compound	space group	expt.	functional	remark	result
SrSmAlO4	I4mm	-	HSE	4f levels left out	theoretical minimum vertical gap between the valence and conduction bands 5.21 eV
α-silver(II) sulfate	C2/c	-	r²SCAN	-	theoretical minimum vertical gap between the valence and conduction bands 0.63 eV
Sr2MgMoO6	Fm-3m	Sr2MgMoO6 (I4/m): band gap = 2.7 eV (powder, diffuse reflectance)	HSE	-	theoretical minimum vertical gap between the valence and conduction bands 3.48 eV; theoretical energy gap including spin-orbit interaction 3.40 eV
Cs2Rb3TlF6	C2/m	-	HSE	-	theoretical minimum vertical gap between the valence and conduction bands 5.59 eV; theoretical energy gap including spin-orbit interaction 5.29 eV; theoretical lowest direct bandgap including spin-orbit interaction 5.29 eV
half-Heusler HfIrSb	F-43m	-	GW (G0W0@r²SCAN)	-	theoretical minimum vertical gap between the valence and conduction bands 1.51 eV; quasiparticle weight at the valence band maximum 0.79; quasi-particle pole strength at the conduction band bottom 0.81; theoretical energy gap including spin-orbit interaction 1.37 eV; theoretical lowest direct bandgap including spin-orbit interaction 1.37 eV
LiZr2N3	Cmcm	-	HSE	-	theoretical minimum vertical gap between the valence and conduction bands 1.35 eV; theoretical energy gap including spin-orbit interaction 1.34 eV; theoretical density 4.67 g/cc; E_hull (compound itself excluded from the hull) 110 meV atom⁻¹
Ba2Ge5Si3O18	P-6	-	HSE	-	theoretical minimum vertical gap between the valence and conduction bands 5.53 eV
FrGdCdSe3	Cmcm	-	HSE	-	theoretical minimum vertical gap between the valence and conduction bands 2.97 eV; theoretical energy gap including spin-orbit interaction 2.74 eV
Rb3NbF7	Cm	-	HSE	-	theoretical minimum vertical gap between the valence and conduction bands 2.19 eV
ordered GaSb0.5P0.5	I-42d	-	HSE	-	theoretical minimum vertical gap between the valence and conduction bands 1.58 eV; theoretical energy gap including spin-orbit interaction 1.46 eV; theoretical density 5.01 g/cc; E_hull (compound itself excluded from the hull) 39 meV atom⁻¹
KLiV2O6	C2/c	-	HSE	-	theoretical minimum vertical gap between the valence and conduction bands 4.63 eV; theoretical energy gap including spin-orbit interaction 4.57 eV
RaCoCl4	I41/amd	-	HSE	-	theoretical minimum vertical gap between the valence and conduction bands 4.80 eV; theoretical energy gap including spin-orbit interaction 4.75 eV
MnRh2O4	Fd-3m	-	HSE	-	theoretical minimum vertical gap between the valence and conduction bands 2.74 eV
delafossite CuScO2	R-3m	optical gap = 3.88 eV (3-layer polytype, powder, UV-vis absorption spectra)	r²SCAN	-	theoretical minimum vertical gap between the valence and conduction bands 2.47 eV
erbium hydroxide (Er(OH)3)	P6_3/m	-	HSE	4f levels left out	theoretical minimum vertical gap between the valence and conduction bands 5.51 eV
CaBiSc2O6	R3	-	r²SCAN	-	theoretical minimum vertical gap between the valence and conduction bands 0.64 eV; theoretical energy gap including spin-orbit interaction 0.55 eV